Q: What does GFN1-xTB (tight binding) give for a sheet of WS2 (+1.2% biaxial strain in its plane)?
A: The strain energy per atom is 3.642 meV per atom and the mean in-plane stress (σxx + σyy)/2 (negative in compression) is 1.597 N/m.

Q: What does r2SCAN give for Ca5Au3 in I4/mcm?
A: The density ρ is 5.92 g/cm^3, the ΔE vs. competing phases is -1 meV per atom, the cohesive energy Ec is 3.30 eV atom⁻¹ and the electronic density of states at the Fermi level N(EF) is 0.56 per eV per atom.

Task: estimate the r2SCAN result for K2 Na3 O10 V5 in R-3m.
Answer: maximum on-site magnetic moment 1.48 μ_B, magnetization 0.00 T and lowest energy among non-FM spin configurations, referenced to FM -15 meV per magnetic atom

Task: estimate the r2SCAN result for O2 S1 Sc2 in P63/mmc.
Answer: density ρ 3.77 g/cm^3 and ΔE vs. competing phases -35 meV per atom

Q: What does r2SCAN give for La1 Se2 in P21/c?
A: The volume is 26.4 Å^3/atom.

Q: What does PET-OMat-S (machine-learned potential) give for TiTaW2 in Cmm2 (remark: without LO-TO splitting)?
A: The highest Γ-point phonon frequency is 203 cm-1.

Q: What does r²SCAN+U+rVV10 give for Br1 Fe1 I5 Th1 in P-1?
A: The maximum on-site magnetic moment is 3.59 μ_B, the magnetization is 0.00 T and the lowest energy among non-FM spin configurations, referenced to FM is -2 meV per magnetic atom.

Task: estimate the PBEsol result for Cd1 Se3 Zn2 in I-4m2.
Answer: bulk modulus B 60 GPa

Q: What does r2SCAN give for altaite (PbTe)?
A: The volume is 34.7 Å^3/atom.
In experiments on it, the volume is 29.18 Å³/atom (diffraction).

Q: What does a switching path (energies and Berry phases in r²SCAN+rVV10) give for Cu1 I3 in Cm?
A: The intrinsic coercive field is 7.2 MV/cm.

Q: What does r2SCAN give for Al3 Ni1 Pd2 Y3 in P-62m?
A: The bulk modulus B is 100 GPa.

Q: What does PET-MAD give for the (20-21) Ca1 P4 Rh3 Tc3 surface in P-6m2?
A: The MLIP transition-state energy for N2 dissociation on MLIP-relaxed structures is 0.47 eV, the machine learning force field (MLFF) energy of nondissociative N2 adsorption at MLFF-relaxed geometries is -1.40 eV and the dissociative adsorption energy of N2 with fragments on neighboring sites, relaxed and evaluated with a machine-learned potential is -1.30 eV.

Q: What does PET-OMAD-S (machine-learned potential) give for Al3 N2 P1 in Imm2?
A: The lowest Γ-point phonon frequency excluding acoustic modes (imaginary reported as negative) is 203.0 cm-1.

Task: estimate the r²SCAN+rVV10 result for Ca4 In1 S4 Zn1 in I4/mmm.
Answer: density ρ 3.18 g/cm^3, ΔE vs. competing phases 222 meV per atom, cohesive energy Ec 4.32 eV atom⁻¹ and electronic density of states at the Fermi level N(EF) 0.21 per eV per atom

Q: What does r²SCAN+rVV10 give for As1 Pd1 Si1 in P213?
A: The density ρ is 6.66 g/cm^3, the ΔE vs. competing phases is 225 meV per atom, the cohesive energy Ec is 4.28 eV atom⁻¹ and the electronic density of states at the Fermi level N(EF) is 0.65 per eV per atom.

Task: estimate the PBE result for cubic AlSb.
Answer: calculated Eg 1.23 eV
Experiment gives it a band gap of 1.58 eV (indirect).

Q: What does PBEsol give for rhombohedral Al4C3 in R-3m?
A: The polycrystalline shear modulus in the Voigt-Reuss-Hill approximation is 114.2 GPa, the VRH Young's modulus is 278.6 GPa, the C11 is 330.4 GPa, the C12 is 120.3 GPa and the C13 is 54.67 GPa.

Q: What does r2SCAN give for Al3 Co1 Ni3 Si1 in P1?
A: The net magnetization is 0.00 Bohr magnetons per atom.

Q: What does r²SCAN+D3 give for CuSc2S3Cl in R-3m?
A: The net magnetization is 0.00 Bohr magnetons per atom.

Q: What does r2SCAN give for a two-dimensional crystal of ordered In0.5Ga0.5Se in R3m (2 layers) (remark: doubtful: it includes the strain energy of another functional's geometry)?
A: The cleavage energy Ecl is 0.03 J m⁻².

Task: estimate the r2SCAN result for K1 Na1 O6 V2 in C2/c.
Answer: density ρ 2.91 g/cm^3, ΔE vs. competing phases -13 meV per atom and cohesive energy Ec 5.37 eV atom⁻¹

Task: estimate the r2SCAN result for a (100) film of Y2O3 (about 11 Å thick, with Se for the outermost O).
Answer: conduction band minimum below the vacuum level 3.20 eV

Q: What does PBE give for Na2 O2 Pt1 in Immm (+1.5% uniaxial strain along [001])?
A: The lowest Γ-point phonon frequency excluding acoustic modes (imaginary reported as negative) is 113.6 cm-1, the mean electronic dielectric constant ε∞ is 4.422 and the long-wavelength index of refraction (isotropic average) is 2.103.

Task: estimate the PBEsol result for Cu3 In1 O6 Y2 in C2/m (remark: doubtful).
Answer: hole eff. mass (directional harmonic avg.) 2.662 m₀

Q: What does PBEsol give for Au1 Cu1 Sn2 in P-3m1?
A: The volume is 20.3 Å^3/atom.

Q: What does linear response in r²SCAN give for PtCuAl2 in Fm-3m?
A: The electron-phonon coupling constant is 0.39.

Q: What does r²SCAN+rVV10 give for Co1 K1 S2 in R-3m?
A: The net magnetization is 0.00 Bohr magnetons per atom.

Task: estimate the GFN1-xTB (tight binding) result for BN in F-43m.
Answer: calculated Eg 9.76 eV
When it is measured, the band gap is 6.3 eV (zincblende, single crystal, indirect, band edge emission).

Task: estimate the HSE06 result for Cr1 F4 Sr1 in I4/mcm.
Answer: calculated minimum direct band gap 4.92 eV and density ρ 4.01 g/cm^3
In the lab, Cr1 F4 Sr1 (I-4c2) shows a density of 4.07 g/cm³ (X-ray density, X-ray diffraction).

Q: What does HSE06, with the vacuum from r²SCAN+rVV10 give for the (0001) Ga1 O2 Tl1 surface in R32?
A: The E_vac − E_VBM (HSE06) is 5.79 eV and the EA (HSE06, most stable surface) is 2.62 eV.

Task: estimate the r²SCAN+rVV10 result for Br1 Cd1 H1 O1 in R3m.
Answer: density ρ 5.42 g/cm^3, ΔE vs. competing phases -4 meV per atom and cohesive energy Ec 3.15 eV atom⁻¹

Task: estimate the PBE result for Y2AlGe2 in P4/mbm.
Answer: volume 21.4 Å^3/atom